Reported measurements

CoSi (B20 (FeSi type), P213, Z = 4) by measurement -> cell volume 87.41 Å³, or 10.93 Å³ per atom
Co3H2Se3O10 (P-1, 36 atoms per cell, diffraction) by measurement -> cell volume 457.1 Å³, or 12.70 Å³ per atom